Computed values

When Rb2Li2ZrTe4 (rubidium lithium zirconium telluride) (C222) is calculated with HSE, the calculated energy band gap is 2.2 eV.
When hexagonal boron nitride is calculated with HSE, the calculated energy band gap is 5.5 eV. Measurements on it find a band gap of 6.0 eV (hexagonal).
When a slab model of the (11-20) surface of Y4C2Te (about 7 Å thick, orientation given in the ordered crystal's axes, with selenium in place of the outermost tellurium) is calculated with HSE, the calculated energy band gap is 0.0 eV.
We ran r2SCAN+rVV10 on YCsSeS (P63mc) and found that its calculated energy band gap is 2.3 eV.
When Zn3Mg2CuLi4Rb5TeS9 (Imm2) is calculated with DD-r2SCANH with spin-orbit coupling, the calculated energy band gap is 3.1 eV.
When Al4In2As3P3 (P3m1) (biaxial ε∥ = -0.75%, (0001) plane) is calculated with GGA-PBEsol, the calculated energy band gap is 0.6 eV.
We ran r2SCAN+rVV10 on Sr3Sc2O7 (strontium scandium oxide) (I4/mmm) and found that its calculated energy band gap is 0.0 eV.
We ran HSE on Sn2Na3ClF6 (R-3c) and found that its calculated energy band gap is 4.2 eV. Experimentally, it has an optical gap of 3.88 eV (UV-vis-NIR diffuse reflectance edge).